Calculated properties

- PtGa in P213: r²SCAN with spin–orbit coupling (remark: The undoped crystal's own electrons and holes change the coefficient by 10 μV/K or more up to 10²¹ per cm³ at 300 K, up to 10²¹ at 600 K and up to 10²¹ at 900 K, and the second set's often at heavier doping and lower temperature too. Those values hang on the overlap, and on giving electrons and holes the same relaxation time. HSE06 gives these bands no gap) intrinsic carrier conc. (T = 300 K) 1.2e+21 cm⁻³, intrinsic carrier conc. (T = 600 K) 1.3e+21 cm⁻³, intrinsic carrier conc. (T = 900 K) 1.4e+21 cm⁻³
- NiZr2Si in Amm2: r²SCAN absorptive part of the interband relative permittivity at 3 eV 12, absorptive part of the interband relative permittivity at 5 eV 9.5
- Cr2(SO4)3 in R-3: r²SCAN lattice parameter a 8.137 angstrom, lattice parameter c 22.078 angstrom; vs measured: a = 8.132, c = 21.943 Å (hexagonal)
- MnMg2I6 in P-31m: HISS (remark: doubtful) harmonic mean of the directional hole effective masses 1.171 m_e
- ThNa2As2 in P-3m1: PBEsol (remark: without LO-TO splitting) highest optical phonon frequency at Γ 197 1/cm
- TaZrSi in Pnma: r²SCAN density of states at the Fermi level with spin-orbit coupling 0.54 per eV per atom, cohesive energy with SOC 6.70 eV/atom
- w-AlN, cadmium interstitial: r²SCAN (remark: with the framework broken) binding energy E_b of one inserted Cd atom -10.62 eV
- AlAu5Cu2 in Pbam: r²SCAN reflectivity at 450 nm 53 %, reflectivity at 550 nm 61 %, reflectivity at 633 nm 77 %, reflectivity at 650 nm 80 %
- Pt3RuLa2As4 in P-4m2: r²SCAN magnetic moment 0.0 Bohr magnetons per atom
- AlSrB3O7 in Cmme, calculated at 300 K: r²SCAN 50% quantile of the κ_L-weighted phonon frequency distribution 96 1/cm, 90% quantile of the κ_L-weighted phonon frequency distribution 436 1/cm
- Th31Ca in Pm-3m: r²SCAN magnetic moment 0.0 Bohr magnetons per atom
- Al3Pt4MgCa2 in P-4m2, silver-on-magnesium substitution, 1/4 substitution: r²SCAN ΔE_sub 1.0 eV
- alpha-Si3N4, arsenic-on-nitrogen substitution, 6c lattice site at (0.0, 0.69, 0.04) in reduced coordinates: r²SCAN with HSE06 band edges (remark: further charges may be stable) (+4/+2) level relative to the valence band maximum 0.06 eV, (+4/+2) level's depth below the conduction band minimum 6.08 eV, (+2/+1) level relative to the valence band maximum 0.89 eV, (+2/+1) level's depth below the conduction band minimum 5.25 eV, (+1/0) level relative to the valence band maximum 1.35 eV, (+1/0) level's depth below the conduction band minimum 4.79 eV
- Y2PtZn in Amm2: r²SCAN absorptive part of the interband relative permittivity at 0.5 eV 70, absorptive part of the interband relative permittivity at 0.75 eV 56, absorptive part of the interband relative permittivity at 1 eV 48, absorptive part of the interband relative permittivity at 1.25 eV 35, absorptive part of the interband relative permittivity at 1.5 eV 20, absorptive part of the interband relative permittivity at 2 eV 12
- Li2O in P42/mnm, +2% biaxial strain in the (001) plane: PET-OMAD-S (machine-learned potential) mean κ_lat (T = 300 K) 16.99 W m-1 K-1, phonon thermal conductivity perpendicular to the c-axis at 300 K 12.72 W m-1 K-1, κ_L along the c axis at 300 K 25.52 W m-1 K-1, directionally averaged lattice thermal conductivity at 300 K without isotope scattering 17.49 W m-1 K-1
- Cs3Cl2Br in P-3m1, (10-10) surface, 12.8 Å film: LDA theoretical minimum vertical band gap 3.327 eV
- Ni2Y2B2CN in P4mm: r²SCAN avg. Bader charge (Y) 1.89 e, avg. Bader charge (Ni) -0.18 e, avg. Bader charge (B) 0.50 e, avg. Bader charge (C) -2.30 e, avg. Bader charge (N) -2.11 e
- Al2MnCr2Mo(001) surface in P4mm, Cr termination above Cr and Al: r²SCAN WF 3.8 eV
- Ga in contact with amorphous HfO2: r²SCAN (remark: a learned potential made the glass) work function Φ of the detached electrode 4.23 eV, rigid work of separation 0.761 J m-2
- MgGaO4B in Pnma, calculated at 300 K: r²SCAN single-grain lattice thermal conductivity κ_l (a axis, 100 nm grain) 3.9 W m-1 K-1, b-axis κ_ph within one 100 nm crystallite 7.6 W m-1 K-1, c-axis lattice thermal conductivity of a single 100 nm grain 4.3 W m-1 K-1
- Ta2Ca4O9 in P2_1/c, lithium-on-calcium substitution, site 4e, (x, y, z) = (0.38, 0.02, 0.07), μ limit with the lowest defect E_form: r²SCAN with HSE06 band edges (remark: further charges may be stable) formation energy with the Fermi level at midgap -0.01 eV
- In2MgCa2 in P4/mbm: r²SCAN CIE L* 81, a* (CIELAB colour) 0.00, b* value 11, chroma in the CIE L*a*b* colour space 11
- In3PdIrTi3 in P-6: r²SCAN NN Ti–Ir separation 2.63 angstrom, NN Ti–Pd separation 2.77 angstrom, NN Pd–In separation 2.84 angstrom
- TiOCl in Pmmn: PBEsol, Reuss's bound, as under hydrostatic pressure bulk modulus 5 GPa; vs measured: bulk modulus = 31 GPa (orthorhombic layered oxyhalide, ambient-pressure phase, 300 K, synchrotron x-ray powder diffraction)